| crystal | space group | system | theory | remark | result | experiment |
|---|---|---|---|---|---|---|
| HfVCr | Imma | - | r2SCAN | - | imaginary part of the interband dielectric function at 3 eV 18; imaginary part of the interband dielectric function at 5 eV 7.8 | - |
| LaIr<sub>2</sub>B<sub>2</sub>N | I4/mmm | +1.6% [001] uniaxial strain, lateral dimensions fixed | PBEsol | - | lowest optical-branch frequency at the BZ center (negative for an imaginary mode) 101.6 cm⁻¹ | - |
| TaW<sub>2</sub> | Fmmm | - | r2SCAN | - | enthalpy of formation -0.07 eV atom⁻¹ | - |
| Mn<sub>4</sub>(PO<sub>4</sub>)<sub>3</sub> | Cc | - | HSE06 | - | calculated energy gap 1.62 eV | - |
| Bi<sub>4</sub>Ru<sub>2</sub>O<sub>11</sub> (001) | P-1 | terminated by half a plane of O, with O beneath | r2SCAN | - | workfunction 5.33 eV | - |
| Tl2(SH)Br | P21/m | - | r2SCAN+rVV10 | - | volume per atom 25.9 Å^3/atom | - |
| ZrIr<sub>2</sub>Pt | P4/mmm | - | r2SCAN | - | shear elastic modulus 164 GPa; Young modulus 411 GPa; ν 0.25; calculated density 17.8 g/cm^3; bulk modulus B 276 GPa; universal anisotropic index 0.26 | - |
| Rb2V3O8 | P4bm | (100) surface, ending in O over Rb | r2SCAN+U | - | γ<sub>surf</sub> 0.59 J m⁻² | - |
| ABW-type LiZnPO<sub>4</sub>·H<sub>2</sub>O | - | - | r2SCAN | signs depend on the cell's orientation | nonlinear optical coefficient d<sub>33</sub> 0.97 pm/V; nonlinear optical coefficient d<sub>31</sub> -0.43 pm/V; nonlinear optical coefficient d<sub>32</sub> -0.19 pm/V | - |
| K<sub>3</sub>Ta<sub>2</sub>S<sub>11</sub> (001) | C2/c | terminated by S (out of KS<sub>2</sub>), with KS (out of KS<sub>2</sub>) and K beneath | r2SCAN+rVV10 | - | γ<sub>surf</sub> 0.25 J m⁻² | - |
| L12 TmIn<sub>3</sub> (100)/orthorhombic ZnSiN<sub>2</sub> (010) interface | - | - | r2SCAN+rVV10 | this method failed a lab check: work of separation | ideal work of separation (W<sub>sep</sub>) 1.80 J m⁻² | - |
| Mn2SnO4 | Pbam | - | r2SCAN+U | - | electron effective mass 0.30 m_0 | - |
| Zr<sub>3</sub>Ti<sub>2</sub>Si<sub>3</sub> | P6<sub>3</sub>/mcm | - | r2SCAN | - | mean Bader basin volume V<sub>Bader</sub> of Zr 16.5 Å³; mean Bader basin volume V<sub>Bader</sub> of Ti 11.1 Å³; mean Bader basin volume V<sub>Bader</sub> of Si 22.8 Å³ | - |
| SrLaPd4 | F-43m | (111) surface, ending in half a plane of Sr over 3 Pd | r2SCAN | - | workfunction 2.38 eV | - |
| Sr2Cu2ZnO2S2 | I4/mmm | - | HSE06 | - | calculated min. direct gap 2.37 eV; calculated energy gap including spin-orbit interaction 2.27 eV; calculated density 5.39 g/cm^3; decomposition energy (negative if stable) 58 meV atom⁻¹ | band gap 2.5 eV |
| griceite (lithium fluoride) | - | - | r2SCAN | - | static dielectric constant 8.5 | static permittivity 8.9 |
| F-43m CdSe(110) on F-43m GaN(110) | - | - | r2SCAN+rVV10 | - | ideal work of separation (W<sub>sep</sub>) 1.12 J m⁻²; minimum interfacial distance 2.23 angstrom; potential step due to the interface dipole 0.00 eV | - |
| CaCu<sub>4</sub>Au | F-43m | - | r2SCAN | - | mean net atomic charge of Ca from Bader analysis 1.36 e; mean net atomic charge of Cu from Bader analysis -0.15 e; mean net atomic charge of Au from Bader analysis -0.76 e | - |
| Ni<sub>2</sub>Ir | Immm | - | r2SCAN+SOC | - | anisotropy constant K 17.4 MJ/m³; E<sub>MCA</sub> 1.3 meV per magnetic atom; μ₀H_a 56 T; hardness parameter κ 6.01; theoretical maximum energy product 120 kJ/m³; net spin magnetization 0.78 T | - |
| Cu<sub>2</sub>P<sub>8</sub>Se<sub>3</sub>I<sub>2</sub> | Pbcm | - | r2SCAN+rVV10 | - | electron effective mass along c 0.67 m_0; electron effective mass along [100] 0.69 m_0; electron effective mass along b 1.8 m_0 | - |
| V2Se | P4/nmm | on the lattice of V2Te | r2SCAN+D3(BJ) | - | calculated energy gap 0.00 eV | - |
| Cs<sub>2</sub>Na<sub>12</sub>S<sub>7</sub> | P-3 | - | HSE06 | - | calculated min. direct gap 2.84 eV; calculated energy gap including spin-orbit interaction 2.84 eV | - |
| B1 rubidium hydride | - | lithium interstitial defect, equilibrated with the crystal's decomposition phases | r2SCAN+rVV10 with HSE06 band edges | - | formation energy E<sub>f</sub> of the defect with charge +1 for a Fermi level at the top of the valence band -1.82 eV; formation energy E<sub>f</sub> of the defect with charge 0 for a Fermi level at the top of the valence band 1.95 eV | - |
| interface between a-Be<sub>0.9</sub>Ti<sub>0.1</sub>O<sub>1.1</sub> and 4H-SiC | - | - | dielectric-dependent PBE0 | a learned potential made the glass | calculated E<sub>g</sub> of the dielectric 6.680 eV | - |